Computed values

Mo$_{2}$CrLi$_{3}$O$_{6}$ (#12) by r2SCAN (remark: not the ground state; doubtful) -> V/N 9.1 Å³/atom
LiGe$_{2}$ (#166), +1% uniaxial strain along [0001] by PET-MAD-S 1.6 (machine-learned potential) -> V/N 20.2 Å³/atom
Mg2TaN3 (Cmc21) by r2SCAN -> V/N 13.2 Å³/atom
VLiO$_{2}$ (#12) by r2SCAN+U -> V/N 8.9 Å³/atom
Kr (#225) by rVV10 -> V/N 42.3 Å³/atom
Tl$_{12}$K$_{2}$O$_{7}$ (#147) by r2SCAN+rVV10 -> V/N 22.7 Å³/atom
MnNi4Ga3 (R-3m) by PET-OMat-S (machine-learned potential) -> V/N 12.3 Å³/atom
Mg$_{2}$CaSe$_{3}$ (#71) by HSE06 -> V/N 22.3 Å³/atom
Zr$_{2}$CeK$_{3}$Se$_{6}$ (#12) by r2SCAN+rVV10 -> V/N 27.1 Å³/atom
Ta$_{2}$Zn$_{2}$CuO$_{8}$ (#15) by r2SCAN+U -> V/N 11.2 Å³/atom
BiLiRbCs (#11) by PBEsol -> V/N 41.8 Å³/atom
Bi$_{3}$LuO$_{6}$ (#148) by r2SCAN -> V/N 16.8 Å³/atom
CdLa$_{2}$As$_{2}$P$_{2}$ (#4) by r2SCAN -> V/N 25.0 Å³/atom
SnAuCu (#216) by r2SCAN -> V/N 20.0 Å³/atom
CaMgHg2Al2 (P-3m1) by SevenNet-0 (machine-learned potential) -> V/N 22.3 Å³/atom
β-HgS (F-43m), +0.75% biaxial strain in the (001) plane by PBEsol -> V/N 25.6 Å³/atom; vs experiment: unstrained HgS (F-43m): volume = 25.05 Å³/atom (diffraction)